Simulation summary

compound	symmetry	theory	energy of formation [eV/atom]	lab value
CaTaN₂	P6₃/mmc, No. 194	DFT-r2SCAN	-1.38	CaTaN2 (R-3m): formation enthalpy = -643.7 kJ/mol (powder, high-temperature oxide melt drop solution calorimetry)
YSeF (yttrium fluoroselenide)	P6₃/mmc, No. 194	DFT-r2SCAN	-3.18	-
BaB₂C₄	C2, No. 5	DFT-r2SCAN	-0.30	-
Pd₂ClF₃	P1̄, No. 2	DFT-r2SCAN	-1.16	-
Ba2HfZrO6	Fm-3m	DFT-r2SCAN	-3.62	-
AgHgSI	Pmc2₁, No. 26	DFT-r2SCAN	-0.29	-
SnPb₂S₂Se	I4/mmm, No. 139	PET-OMAD-S (machine-learned potential)	-0.51	-
NaMoOCl₅	P1, No. 1	r2SCAN+rVV10	-1.45	-
B1 lead sulfide	-	PET-OMat-S (machine-learned potential)	-0.55	formation enthalpy = -100 kJ/mol (298 K)
KLaS₂ (potassium lanthanum sulfide)	R3̄m, No. 166	r2SCAN+rVV10	-2.21	-
NiThTe	Pnma, No. 62	r2SCAN+rVV10	-0.90	-
AgAsOF₄	I4̄, No. 82	r2SCAN+rVV10	-1.75	-